Formula & Space group & System & Theory & Remark & Result & observed \\
\hline
LiSn & #10 & - & r2SCAN & - & ρ 5.07 g/cm³; E_compound − E_competing phases -20 meV/atom; energy of cohesion 2.75 eV per atom; DOS at the Fermi level 0.26 per eV per atom & - \\
TaC & P63/mmc & - & r2SCAN & - & ρ 14.45 g/cm³; E_compound − E_competing phases 114 meV/atom; energy of cohesion 8.36 eV per atom; DOS at the Fermi level 0.30 per eV per atom & TaC (B1, Fm-3m): cohesive energy 1635 kJ/mol; TaC (Fm-3m): density 14.48 g/cm³ (theoretical density) \\
Ge6Si5Sn & #156 & point defect Ga_{Si} (site 3 of 5), sublattice concentration 1/15 & PBEsol & doubtful: it includes the strain energy of another functional's geometry & substitutional energy -0.20 eV & - \\
Mo2S3Te & Cm & sheet, 1 layer & PET-OMat-S+D3(BJ) (machine-learned potential) & - & cleaving energy 0.53 J/m² & - \\
C2K2MgO6 & #166 & - & r2SCAN & - & max. principal κ_L (300 K, BTE, r2SCAN) 2.74 W/(m·K); cutoff MFP giving half of the total lattice thermal conductivity at 300 K by the BTE with the r2SCAN meta-GGA 4.7 nm; isotope-pure κ_ph at T = 300 K, averaged over directions (BTE, r2SCAN) 2.30 W/(m·K) & - \\
LiSiON & P3m1 & - & r2SCAN & - & heat of formation -1.91 eV per atom & - \\
BiClTe & #62 & - & r2SCAN+rVV10 & - & lowest optical phonon frequency 28 cm^-1; ω_max(Γ) with LO–TO splitting 193 cm^-1 & - \\
HgSnTe4Tl2 & #121 & - & HSE06 with spin-orbit coupling & - & HSE06 spin splitting at the conduction band minimum 3 meV; HSE06 band-gap energy (SOC included) 0.40 eV; HSE06 share of the spin texture along one axis near the VBM 50 %; VBM spin splitting (HSE06) 0.000 meV; HSE06 valence-band-edge Rashba constant 0.07 eV Å; offset of the smallest direct gap above the band gap from the HSE06 hybrid functional with spin-orbit interaction 0.39 eV & - \\
LaYbIn4 & P-6m2 & - & PBEsol & - & resistivity of a square wire of width 8 nm at 300 K 55.0 uOhm cm & - \\
SrCaW2O8 & I-4 & - & PET-OMAD-S (machine-learned potential) & - & bulk modulus B 75 GPa & - \\
BaO8P2Sn & #12 & +0.8% strain applied along the [001] axis & PBE & doubtful & hole eff. mass (directional harmonic avg.) 2.455 m0 & - \\
Al2As3B & #44 & - & PBEsol & without LO-TO splitting & ω_max(Γ) 598 cm^-1 & - \\
RuSbU & #189 & - & r2SCAN+rVV10 & - & ρ 12.23 g/cm³; E_compound − E_competing phases 25 meV/atom; energy of cohesion 5.65 eV per atom; DOS at the Fermi level 0.68 per eV per atom & - \\
Al2TaTi & #123 & - & r2SCAN & - & elastic stiffness constant C13 94.92 GPa; elastic stiffness constant C33 218.2 GPa; elastic stiffness constant C44 127.1 GPa; ħω_p (directional average) 5.235 eV; intraband plasma frequency ω_p (E ∥ ab) 5.272 eV; c-axis Drude plasma frequency 5.162 eV & - \\
Ca2ZrSi3O10 & P-1 & - & r2SCAN & - & average volume per atom 11.4 Å³/atom & - \\
CuFe2Ge & #123 & - & r2SCAN & - & r.m.s. velocity on the Fermi surface 3.63 10⁵ m/s; difference in squared plasma frequency (majority spin minus minority spin) 0.0 eV² & - \\
Ca12Ge3O4Si & #25 & - & PBEsol & - & average volume per atom 20.5 Å³/atom & - \\
CaInLiNi3 & #186 & - & PBE & - & net magnetic moment μ 0.00 μB/atom & - \\
N3Ta2W & #189 & - & PBEsol & - & softest optical mode frequency at q = 0 (negative if unstable) 147.8 cm^-1 & - \\
CoNi3Si8 & Pmmm & -2% biaxial strain in the (001) plane & PBEsol & - & theoretical band-gap energy 0.00 eV & - \\
Br2CdS3Sb2 & #11 & - & r2SCAN+D4 & - & heat of formation -0.57 eV per atom & - \\
CoF6Tl3 & #12 & - & r2SCAN+U & - & ρ 7.26 g/cm³; E_compound − E_competing phases 41 meV/atom & - \\
LiSmSe2 & R-3m & - & PBEsol & - & heat of formation -1.68 eV per atom & - \\
Cu2Mg3Sn3 & #44 & compare: mixture & RPBE against the same mixture & - & ΔE_RPBE vs. competing-phase mixture 62 meV/atom & - \\
Ta2SiC & P4/mmm & - & LDA & - & D(E) averaged from about 0.2 eV below to about 0.2 eV above E_F 0.472 states/eV per atom; avg. Fermi velocity v_F 6.595 10⁵ m/s & - \\
GeO2 & #137 & - & r2SCAN+rVV10 & - & net magnetic moment μ 0.00 μB/atom & - \\
GeTe4Zr & #36 & - & rVV10 & - & theoretical band-gap energy 0.22 eV & band gap 0.5 eV (photoresponse onset) \\
Ag3CaPS & #216 & - & r2SCAN+rVV10 & - & average volume per atom 19.8 Å³/atom & - \\
Ca impurity in 250-nm-thick Ga18In18N36 with a doping density of 1 × 10¹⁸ cm⁻³ & - & - & HSE06 with charge correction, band edges from PBE+U corrected to HSE06 & - & level position in the gap, E_t − E_VBM 0.5292 eV & - \\
F6K2Th & #189 & - & HSE06 & - & theoretical minimum vertical gap between the valence and conduction bands 9.05 eV & - \\
LaSO & Cmce & - & LDA & - & theoretical direct gap E_g,dir 1.908 eV & - \\
Ir2Zn3 & R-3m & - & r2SCAN & - & average volume per atom 13.9 Å³/atom & - \\